DFT results

1. Co$_{5}$Mg$_{2}$B$_{4}$ (Pbam): r2SCAN meta-GGA formation energy per atom -0.2 eV per atom
2. GaNiFeNb (I$\bar{4}$m2): r2SCAN with spin–orbit coupling Fe orbital moment for magnetization along the c axis 0.028 μ_B, Ni orbital moment for magnetization along the c axis 0.015 μ_B, m$_{orb}$(Ni) for M ∥ a 0.005 μ_B
3. Cu$_{2}$Y$_{2}$O$_{2}$TeSe (P4mm), negative charge carriers (e⁻): HSE06 with spin–orbit coupling absolute Seebeck coefficient S(T = 900 K) at doping level N = 1e+18 cm⁻³ -542 μV/K, absolute Seebeck coefficient S(T = 900 K) at doping level N = 1e+19 cm⁻³ -349 μV/K, absolute Seebeck coefficient S(T = 900 K) at doping level N = 1e+20 cm⁻³ -192 μV/K, absolute Seebeck coefficient S(T = 900 K) at doping level N = 1e+21 cm⁻³ -130 μV/K
4. TaVRh (P4mm): r2SCAN meta-GGA absorption cross section per unit volume of a small sphere in water from 400 to 700 nm 10 μm²/μm³, absorption cross section per unit volume of a small sphere in water from 700 to 1350 nm 3.4 μm²/μm³
5. ScLuO$_{2}$ (R$\bar{3}$m): WC calculated VBM–CBM gap 0.0 eV
6. In$_{3}$Se$_{2}$S (P3m1): optB88-vdW electron effective mass 0.11 m₀
7. rosiaite-type strontium metaantimonate, 600 K: r2SCAN meta-GGA phonon frequency at which cumulative κ$_{lat}$ reaches 50% of the total 77 cm⁻¹, phonon frequency at which cumulative κ$_{lat}$ reaches 90% of the total 289 cm⁻¹
8. Ga$_{4}$In$_{2}$N$_{5}$As (P3), neutral Ga vacancy (VGa) (4-fold site), 36 atoms per supercell, pure elements as reference: HSE06 hybrid DFT (remark: doubtful: it includes the strain energy of another functional's geometry) defect formation enthalpy ΔH$_{f}$ 7.7 eV
9. ZrSnCl$_{6}$ (R$\bar{3}$): HSEsol B$_{0}$ 16 GPa
10. Ta4ZrVN6 (P-6): rMS-RPBEl calculated VBM–CBM gap 0.0 eV
11. AuPtY$_{2}$ (P2$_{1}$/m): r2SCAN meta-GGA CIE 1976 lightness 74, CIELAB a* 8, CIELAB yellow-blue coordinate b* 7, colour coordinate C* (CIELAB) 10
12. Cr$_{2}$Eu$_{2}$O$_{7}$ (C2/m): r2SCAN+U main component V$_{zz}$ of the EFG tensor at Cr 1.31 ×10²¹ V/m², Cr-site field-gradient asymmetry parameter 0.34, Cr NQCC (absolute value) 4.75 MHz, highest nuclear quadrupole resonance frequency of chromium 2.42 MHz
13. RhRu$_{3}$Hf$_{4}$ (Pmmm): r2SCAN meta-GGA absorption cross section per unit volume of a small sphere in water from 400 to 700 nm 12 μm²/μm³, absorption cross section per unit volume of a small sphere in water from 700 to 1350 nm 6.1 μm²/μm³
14. R-3m PtCoO2(11-20) on P4/mbm Ta3B2(100): r2SCAN+rVV10 interface separation energy 5.03 J m-2, smallest cross-interface atomic separation 1.95 angstrom, work function of PtCoO$_{2}$ minus that of Ta$_{3}$B$_{2}$ 1.34 eV
15. rock-salt calcium sulfide (Fm$\bar{3}$m): r2SCAN meta-GGA lattice dilation term of the bandgap temperature coefficient at 300 K 0.09 meV/K, band gap shift due to zero-point lattice expansion 15 meV, thermal expansion (TE) correction to the static-lattice bandgap at 300 K 33 meV
16. La3NiAlS7 (P63): PBEsol+DMFT at 600 K, paramagnetic largest unscreened (instantaneous) local moment along one axis within DMFT 1.83 μ_B, largest long-time local moment (z component, paramagnetic DMFT) 1.75 μ_B, paramagnetic bandgap E$_{g}$ calculated with DMFT 2.2 eV
17. monoclinic Cu$_{6}$Sn$_{5}$ (110)/tetragonal molybdenum disilicide (101) interface: r2SCAN+rVV10 interface separation energy 2.18 J m-2, smallest cross-interface atomic separation 2.19 angstrom, work function of Cu$_{6}$Sn$_{5}$ minus that of MoSi$_{2}$ -0.610 eV
18. Ga$_{2}$Rh$_{3}$Mg (P4/mmm): r2SCAN meta-GGA elastic shear modulus 91.4 GPa, Young's modulus (Y) 234 GPa, Poisson ratio 0.28, D$_{calc}$ 9.43 g/cm3, modulus of hydrostatic compression 175 GPa, universal anisotropy index A^U 0.02
19. CuSi$_{2}$P$_{3}$ (Imm2): r2SCAN meta-GGA formation energy per atom -0.3 eV per atom
20. C$_{4}$H$_{2}$N$_{4}$S$_{4}$ (C2/c), external pressure of 4.5 GPa: HSE06+D3 volume per atom 12 Å³/atom; vs expt.: C4H2N4S4 (C2/c) at ambient pressure: volume 15.05 Å³/atom (291 K, diffraction)
21. Pd$_{2}$AgF$_{6}$ (P4$_{2}$/mnm): r2SCAN meta-GGA net magnetic moment μ 0.0 μ_B/atom
22. UCe$_{3}$Li$_{3}$S$_{8}$ (R$\bar{3}$m): r2SCAN meta-GGA E above hull 58 meV per atom, cohesive energy per atom 5.04 eV per atom, D$_{calc}$ 4.31 g/cm3
23. Cu2CdSnTe2S2 (Fmm2), holes: r2SCAN with spin–orbit coupling (remark: The undoped crystal's own electrons and holes change the coefficient by 10 μV/K or more up to 10¹⁹ per cm³ at 300 K, up to 10²⁰ at 600 K and up to 10²⁰ at 900 K, and the second set's often at heavier doping and lower temperature too. Those values, of which some even have their sign reversed, hang on the gap, and on giving electrons and holes the same relaxation time. r2SCAN usually makes a gap too narrow. HSE06 gives these bands a gap of 0.53 eV) peak τ-scaled power factor σS²/τ at 300 K 13 ×10¹⁰ W/(m K² s), peak τ-scaled power factor σS²/τ at 600 K 35 ×10¹⁰ W/(m K² s), peak τ-scaled power factor σS²/τ at 900 K 54 ×10¹⁰ W/(m K² s)
24. F6 K3 Tm1 (P2_1/c): r2SCAN meta-GGA formation energy per atom -3.6 eV per atom